Formula & Space group & System & Theory & Remark & Result & experiment \\
\hline
HfZrMoTiO8 & P222, No. 16 & - & r2SCAN+SOC & - & largest local spin magnetic moment μ_spin 1.621 μ_B; largest magnitude of the atomic orbital moment μ_L 0.065 μ_B & - \\
zinc-blende BP & F-43m, No. 216 & [110]–[001] shear strain: +4.5% & GFN1-xTB (tight binding) & without LO-TO splitting & highest optical phonon frequency at Γ 805 cm⁻¹ & unstrained BP (zinc blende, F-43m): highest zone-centre phonon = 794 cm⁻¹ (300 K, Raman scattering) \\
SrAu3In3 & Pmmn, No. 59 & - & PBEsol & doubtful & electronic DOS in a window of about ±0.4 eV centered on the Fermi energy 0.380 states/eV per atom & - \\
V2Te3Se & Pm, No. 6 & - & r2SCAN+rVV10 & - & logarithmic derivative of the magnetic moment with respect to volume 0.63; K 34.8 GPa & - \\
delta-Pd2Al3 & - & - & r2SCAN & - & rms displacement of Pd along c at 298 K 0.065 Å; 298 K rms displacement ⟨u_⊥c²⟩^(1/2) of palladium atoms 0.069 Å; rms displacement of Al along c at 298 K 0.084 Å; 298 K rms displacement ⟨u_⊥c²⟩^(1/2) of aluminum atoms 0.081 Å & - \\
Cs2PaSe3 & Cmcm, No. 63 & - & r2SCAN+rVV10 & - & hull distance 73 meV per atom; cohesive energy of the solid 4.30 eV per atom; ρ_calc 4.97 g cm⁻³; ΔH_f (incl. SOC) -1.552 eV per atom & - \\
PdGa & Pm-3m, No. 221 & - & HSE06 & - & electronic DOS in a window of about ±0.2 eV centered on the Fermi energy 0.293 states/eV per atom; avg. Fermi velocity v_F 10.39 10⁵ m/s; G_Hill 30.55 GPa; Young's modulus E in the Hill approximation 85.61 GPa; C11 170.6 GPa; C12 131.2 GPa & - \\
Eu2TeBr2 & R-3m, No. 166 & - & r2SCAN+rVV10 & - & average QTAIM atomic volume of Eu 21.8 Å^3; average QTAIM atomic volume of Te 46.5 Å^3; average QTAIM atomic volume of Br 42.3 Å^3 & - \\
Hf2ZrNbN & P4/mmm & - & r2SCAN & - & magnitude of the Zr quadrupole coupling constant 43.7 MHz; highest NQR transition frequency for Zr 13.1 MHz; EFG V_zz (Nb) -1.94 ×10²¹ V/m²; EFG asymmetry parameter η at the Nb site 0.00; magnitude of the Nb quadrupole coupling constant 15.0 MHz; highest NQR transition frequency for Nb 2.50 MHz & - \\
Cs2PdI6 & I4/mmm, No. 139 & - & r2SCAN+rVV10 & - & hull distance 16 meV per atom; cohesive energy of the solid 2.56 eV per atom; ρ_calc 5.20 g cm⁻³; ΔH_f (incl. SOC) -0.921 eV per atom & - \\
Ba3In2P4 & C2/c, No. 15 & - & HSE06 with spin-orbit coupling & - & calculated band gap 1.81 eV & - \\
Bi4V2O11 & Cm & holes & r2SCAN with spin–orbit coupling & - & Seebeck coefficient S at T = 600 K and doping concentration 1e+18 cm⁻³ 692 μV/K; Seebeck coefficient S at T = 600 K and doping concentration 1e+19 cm⁻³ 494 μV/K; Seebeck coefficient S at T = 600 K and doping concentration 1e+20 cm⁻³ 297 μV/K; Seebeck coefficient S at T = 600 K and doping concentration 1e+21 cm⁻³ 114 μV/K & - \\
CsBiMgF6 & Imma & - & HSE06 & - & calculated smallest direct gap 5.56 eV; calculated band gap with SOC 4.76 eV; calculated smallest direct gap including spin–orbit coupling (SOC) 4.76 eV & - \\
HfCoGe2 & P4/nmm, No. 129 & - & rMS-RPBEl & - & electronic DOS in a window of about ±0.4 eV centered on the Fermi energy 0.465 states/eV per atom & - \\
MoRhCo6 & P4/mmm & - & PBEsol+SOC & - & electronic DOS in a window of about ±0.2 eV centered on the Fermi energy 1.271 states/eV per atom; largest local spin magnetic moment μ_spin 1.287 μ_B; largest magnitude of the atomic orbital moment μ_L 0.072 μ_B & - \\
V4O7F5 & P1 & - & r2SCAN+U & - & average QTAIM atomic volume of V 6.5 Å^3; average QTAIM atomic volume of O 14.4 Å^3; average QTAIM atomic volume of F 13.6 Å^3 & - \\
SbTeCl & P3m1, No. 156 & - & r2SCAN & - & average volume per atom 32.6 Å3/atom & - \\
Li8PdO6 & R-3 & - & r2SCAN & - & d_NN(Li–O) 1.88 Å; d_NN(Pd–O) 2.05 Å & - \\
Mn3As2 & Ibam & - & r2SCAN & - & magnetic moment 0.00 μB per atom & Mn3As2 (C2/m): saturation moment per atom = 0.1938 μB (magnetometry) \\
Ba2SrO3 & Immm, No. 71 & strontium self-interstitial (Sr_i), under the most favorable growth conditions for the defect & r2SCAN with HSE06 band edges & further charges may be stable & formation energy at the VBM for charge state 0 5.57 eV & - \\
Li2NpSn3Se6 & C2/m, No. 12 & - & r2SCAN+rVV10 & - & effective mass of electrons 4.00 m0 & - \\
HgCd2O3 & R-3m, No. 166 & mercury self-interstitial (Hg_i) & r2SCAN with HSE06 band edges & further charges may be stable & charge-state transition level (0/+2) referenced to the VBM 1.13 eV; charge-state transition level (0/+2) under the CBM 0.18 eV & - \\
GaP1−xSbx (x = 0.8125)/InxAl1−xP (x = 0.25) heterojunction grown on In0.269Ga0.731As(110) & - & - & HSE06 with spin–orbit coupling & - & conduction band lineup (second layer measured from the first layer) -0.0580 eV; valence band lineup (first layer measured from the second layer) 1.50 eV; calculated bandgap of the first layer 0.529 eV; calculated bandgap of the second layer 1.98 eV & - \\
Cs2KBP2 & C2/m & - & r2SCAN+rVV10 & - & mean on-site interatomic force constant (IFC) for Cs 24 N/m; mean on-site interatomic force constant (IFC) for K 34 N/m; mean on-site interatomic force constant (IFC) for B 285 N/m; mean on-site interatomic force constant (IFC) for P 163 N/m & - \\